Computed values

Q: What does GGA-PBEsol give for KHg2AlS4 (I222)?
A: The lowest optical phonon at the zone centre (negative if imaginary) is 34.92 cm⁻¹, the mean electronic relative permittivity is 5.659 and the long-wavelength refractive index (mean over directions) is 2.379.

Task: estimate the r2SCAN meta-GGA result for MgTi2W (P4/mmm).
Answer: lowest optical phonon at the zone centre (negative if imaginary) 159.9 cm⁻¹

Task: estimate the r2SCAN meta-GGA result for RuCuIn (P4/nmm).
Answer: lowest optical phonon at the zone centre (negative if imaginary) 69.11 cm⁻¹

Q: What does r2SCAN+rVV10 give for GaGeTe (C2/m)?
A: The lowest optical phonon at the zone centre (negative if imaginary) is 41.53 cm⁻¹.

Q: What does GGA-PBEsol give for Ga2Al3N5 (R3m) (at 2 GPa)?
A: The lowest optical phonon at the zone centre (negative if imaginary) is 93.63 cm⁻¹, the mean lattice thermal conductivity at 300 K is 128.4 W/(m K), the lattice thermal conductivity across the c axis at 300 K is 155.3 W/(m K) and the mean lattice thermal conductivity at 300 K with a single isotope of each element is 137.2 W/(m K).

Q: What does GGA-PBEsol give for Hg2AgInSe4 (I-42m)?
A: The lowest optical phonon at the zone centre (negative if imaginary) is 23.57 cm⁻¹.

Q: What does r2SCAN+D3(BJ) give for SiCl4 (I-42m)?
A: The lowest optical phonon at the zone centre (negative if imaginary) is 57.92 cm⁻¹.

Q: What does GGA-PBEsol give for ordered Si0.5Ge0.3Sn0.2 (R3m)?
A: The lowest optical phonon at the zone centre (negative if imaginary) is 39.19 cm⁻¹.

Experiment gives unstrained Bi2O3 (monoclinic, P21/c) a refractive index of 2.45 (at 589 nm, only one index listed).
Q: What does r2SCAN meta-GGA give for monoclinic Bi2O3 (under biaxial strain of -0.8% in the (001) plane)?
A: The lowest optical phonon at the zone centre (negative if imaginary) is 38.74 cm⁻¹, the mean electronic relative permittivity is 5.985 and the long-wavelength refractive index (mean over directions) is 2.446.

Task: estimate the PET-OMat-S (machine-learned potential) result for cubic double perovskite Sr2AlTaO6 (uniaxial strain ∥ [001]: +1.2%).
Answer: lowest optical phonon at the zone centre (negative if imaginary) -32.14 cm⁻¹

Task: estimate the r2SCAN meta-GGA result for MoSnO4 (P2_13) (under biaxial strain of +1.5% in the (001) plane).
Answer: lowest optical phonon at the zone centre (negative if imaginary) 45.86 cm⁻¹, mean electronic relative permittivity 4.230 and long-wavelength refractive index (mean over directions) 2.057

Q: What does GGA-PBEsol give for ε1-Cu3Ge (Pmmn) (under biaxial strain of +3% in the (010) plane)?
A: The lowest optical phonon at the zone centre (negative if imaginary) is 89.88 cm⁻¹.

Q: What does SevenNet-l3i5 (machine-learned potential) give for NaLaSi2O6 (P4/mmm)?
A: The lowest optical phonon at the zone centre (negative if imaginary) is -161.6 cm⁻¹.

Task: estimate the r2SCAN meta-GGA result for Co3CuAl2 (P4mm) (-3% biaxial strain in the (001) plane).
Answer: lowest optical phonon at the zone centre (negative if imaginary) 140.8 cm⁻¹

In the lab, unstrained InP (F-43m) shows a thermal conductivity of 68 W/(m K) (300 K, handbook value).
Q: What does r2SCAN meta-GGA give for InP (sheared by +1.2% between the [110] and [001] axes)?
A: The lowest optical phonon at the zone centre (negative if imaginary) is 294.8 cm⁻¹, the mean lattice thermal conductivity at 300 K is 72.32 W/(m K) and the mean lattice thermal conductivity at 300 K with a single isotope of each element is 73.08 W/(m K).

Q: What does rVV10 give for In4Se5S (Cm) (-2.4% uniaxial strain along [010])?
A: The lowest optical phonon at the zone centre (negative if imaginary) is 11.61 cm⁻¹.

Q: What does PET-OMat-S (machine-learned potential) give for BaIr2As2 (I4/mmm)?
A: The lowest optical phonon at the zone centre (negative if imaginary) is 70.78 cm⁻¹.

Task: estimate the PET-MAD-S 1.6 (machine-learned potential) result for CaMgZnAl (F-43m) (at 1.5 GPa).
Answer: lowest optical phonon at the zone centre (negative if imaginary) 107.2 cm⁻¹

Q: What does r2SCAN meta-GGA give for Ga3NSb2 (I-4m2) (in the unit cell of In3NSb2)?
A: The lowest optical phonon at the zone centre (negative if imaginary) is -194.3 cm⁻¹.

Task: estimate the PET-OMat-S (machine-learned potential) result for Mn2Fe3 (Fmmm) (3 GPa).
Answer: lowest optical phonon at the zone centre (negative if imaginary) 56.72 cm⁻¹

Q: What does r2SCAN meta-GGA give for K3BO3 (P6_3/m)?
A: The lowest optical phonon at the zone centre (negative if imaginary) is 59.52 cm⁻¹, the mean electronic relative permittivity is 1.986 and the long-wavelength refractive index (mean over directions) is 1.409.

Q: What does r2SCAN meta-GGA give for tetragonal perovskite SrHfO3 (under biaxial strain of +1.5% in the (110) plane)?
A: The lowest optical phonon at the zone centre (negative if imaginary) is -66.24 cm⁻¹, the mean electronic relative permittivity is 4.082 and the long-wavelength refractive index (mean over directions) is 2.020.

Q: What does GGA-PBEsol give for ScFeGa5 (P4/mmm)?
A: The lowest optical phonon at the zone centre (negative if imaginary) is 98.17 cm⁻¹.

Q: What does PET-OMat-S (machine-learned potential) give for Na2Li2TaO4 (C2/m)?
A: The lowest optical phonon at the zone centre (negative if imaginary) is 135.2 cm⁻¹.

Q: What does PET-OMat-S (machine-learned potential) give for Ta2Ru2VN5 (P-6m2)?
A: The lowest optical phonon at the zone centre (negative if imaginary) is -165.6 cm⁻¹.

In the lab, unstrained BaB2O4 (β, R3c) shows a refractive index of 1.66 (single crystal) and a size of the birefringence of 0.1126 (single crystal).
Q: What does GGA-PBEsol give for BaB2O4 (R3c) (uniaxial strain ∥ [0001]: +1%)?
A: The lowest optical phonon at the zone centre (negative if imaginary) is 50.31 cm⁻¹, the mean electronic relative permittivity is 2.862, the long-wavelength refractive index (mean over directions) is 1.692 and the birefringence (extraordinary less ordinary index) is -0.135.

Q: What does rVV10 give for ordered Sn0.75Ge0.25S1.5Se0.5 (P3m1)?
A: The lowest optical phonon at the zone centre (negative if imaginary) is 17.67 cm⁻¹.

Q: What does GGA-PBEsol give for ordered Mg0.25Cd0.75Se0.25Te0.75 (R3m) (sheared by +1.2% between the [11-20] and [0001] axes)?
A: The lowest optical phonon at the zone centre (negative if imaginary) is 23.43 cm⁻¹.

Task: estimate the GGA-PBEsol result for Ra2MgF6 (I4/mmm).
Answer: lowest optical phonon at the zone centre (negative if imaginary) 61.41 cm⁻¹

Task: estimate the r2SCAN meta-GGA result for BaCdB2O5 (C2).
Answer: lowest optical phonon at the zone centre (negative if imaginary) 51.44 cm⁻¹, mean electronic relative permittivity 3.004 and long-wavelength refractive index (mean over directions) 1.733

Task: estimate the GGA-PBEsol result for TaW2Ru (Pm).
Answer: lowest optical phonon at the zone centre (negative if imaginary) 112.8 cm⁻¹, electron-phonon coupling constant λ 0.960 and electrons' mean free path at 300 K 3.139 nm

Task: estimate the HSE06 hybrid DFT result for SrYAl2 (Amm2) (remark: doubtful: it relaxed to a cell whose proportions differ from the given one's by over 8%).
Answer: lowest optical phonon at the zone centre (negative if imaginary) 100.2 cm⁻¹